Simulation summary

MnCl2·4H2O [P21/c, No. 14] | r2SCAN+U+rVV10 | CBM effective mass 0.43 m₀
Tl2GaF8 [C2/m, No. 12] | r2SCAN | ρ × λ (worst axis) 109 ×10⁻¹⁶ Ω m²
CdP2 [I4122, No. 98] | HSE06 | calculated bandgap energy 1.37 eV [measured: CdP2 (P43212): band gap = 2.02 eV (single crystal, 293 K)]
Cd3Zn3S2Se4 [P3m1, No. 156], [1-100] axis strained uniaxially by +0.8% | HSE06 | average Poisson strain -0.251 %
Hf2Ni3Al5 [Cmc21, No. 36] | r2SCAN | Fermi-level DOS including spin-orbit effects 0.37 per eV per atom | spin-orbit-corrected cohesive energy E_coh 4.98 eV atom⁻¹
δ-HfN | r2SCAN | modulus of rigidity (G) 164 GPa | modulus of elasticity 413 GPa | Poisson ratio 0.26 | density 13.8 g/cm3 | bulk modulus (K) 284 GPa | universal elastic anisotropy (AU) 0.56 [measured: shear modulus = 141 GPa (isotropic average), Young's modulus = 464 GPa (NaCl type), Poisson's ratio = 0.25 (cubic), density = 13.94 g/cm³ (cubic, theoretical (X-ray) density), bulk modulus = 260 GPa]
Cs2SiH5F [I4mm] | r2SCAN | E(VB) − E(VB−1) 1.29 eV
Ba2ScGaO5 [Imma] | r2SCAN | bulk modulus 115 GPa
C8HCsN4O2 [P-1] | r2SCAN+rVV10 | conduction-band effective mass at 22° from [1−10] 8.0 m₀ | conduction-band effective mass at 4° from [110] 22 m₀
Pt2TiO6 [Pnnm, No. 58] | HSE06 | calculated bandgap energy 1.85 eV
ThAu2Hg [Fm-3m, No. 225] | r2SCAN | mean atomic volume 22.6 Å3/atom
Ba2IrCuN [P4/mmm, No. 123] | r2SCAN+rVV10 | N 2p PDOS per atom integrated over occupied states 4.2 | occupied N 2p band centre relative to EF -4.77 eV
TlCo2PaO6 [Cmcm, No. 63] | r2SCAN+U | average Tl Bader charge 0.81 e | average Co Bader charge 1.63 e | average Pa Bader charge 3.03 e | average O Bader charge -1.18 e
SeO2 [P41212, No. 92] | HSE06 | calculated bandgap energy 3.88 eV
V12CoSn3 [Pmmm, No. 47] | r2SCAN | electric field gradient Vzz at Co -1.53 ×10²¹ V/m² | EFG asymmetry (Co) 0.56 | modulus of the cobalt nuclear quadrupole coupling e²Qq/h 15.5 MHz | highest zero-field quadrupole resonance frequency of the Co nuclei 3.22 MHz
MgCdTeSe [R3m, No. 160] | r2SCAN | hole effective mass in the Fröhlich model 0.66 m₀ | Frohlich mass (electron) 0.16 m₀
LuOAt [P4/nmm, No. 129] | HSE06 | calculated 1L band gap 3.43 eV
Sc5NiRh4 [P4/mmm, No. 123] | r2SCAN | width of the hyperbolic frequency range 0.00 eV | avg. Im ε_inter for λ from 800 to 2500 nm 37
SrSb3O6 [R-3, No. 148], wavelength: 633, thickness: 10 | PBEsol (remark: only rough, in a semimetal) | middle principal plasma frequency normalised by the highest 0.42
Al(110)/SrCN2(01-12) interface, fit 2 | r2SCAN+rVV10 with HSE06 band edges (remark: this method failed a lab check: a barrier's change between two metals on one substrate) | n-SBH 1.52 eV | p-SBH 2.89 eV
W5Nb3 [P-4m2, No. 115] | PBEsol (remark: without LO-TO splitting) | top zone-centre optical mode 262 cm^-1
alpha-Cu2As2O7 | r2SCAN | energy separation to the next valence band of the same spin 0.00 eV
Na3Sr2TaO6 [C2/m, No. 12], T/K = 300 | r2SCAN | intragranular κ_lat along the a axis (grain size 100 nm) 3.6 W/mK | phonon thermal conductivity in the b direction inside one 100 nm grain 2.9 W/mK | lattice thermal conductivity along the c axis within a single 100 nm grain 2.5 W/mK
Pb2BiCu3O7 [Pmmm], (101) surface | r2SCAN | surface energy γ 0.38 J m-2
Ni2Si on InGaAs2(110) | r2SCAN | γ_int 1.40 J m-2
MnAu6Ag2 [C2/m, No. 12], +2.4% (100) biaxial strain, out-of-plane dimension fixed | HSE06 | DOS within ~0.2 eV of EF 0.244 states/eV per atom | spin polarization near the Fermi level 5.33 % | largest on-site spin moment 4.623 μB
CaHf2Pd9 [P4/mmm] | r2SCAN | real part of the dielectric constant at a wavelength of 633 nm 23 | imaginary part of the dielectric function at 633 nm 29
GdTa3O9 [P21/m, No. 11] | r2SCAN | energy separation to the next valence band of the same spin 0.00 eV
diamond-cubic Ge | rVV10 | elastic stiffness constant C33 95.7 GPa | elastic stiffness constant C44 50.6 GPa | elastic stiffness constant C66 50.6 GPa [measured: C44 = 67.1 GPa (at room temperature, by ultrasonic waves, on a single crystal)]
Cu2ZnAl2 [Pmmn, No. 59] | r2SCAN (remark: metallic, and in good metals electrons carry most of the heat) | bulk-to-shear modulus ratio 1.87 | speed of longitudinal sound waves 5.87 km s⁻¹ | transverse speed of sound 3.28 km s⁻¹ | vm 3.65 km s⁻¹ | Debye temp. 447 K | minimum lattice thermal conductivity κ_min 1.2 W/mK
Gd4PdCd [F-43m, No. 216] | r2SCAN | formation energy per atom -0.42 eV atom⁻¹
Mg3Zr2 [R-3m] | PET-MAD-S 1.6 (machine-learned potential) | lowest optical phonon frequency at Γ (imaginary shown as negative) 55.83 cm^-1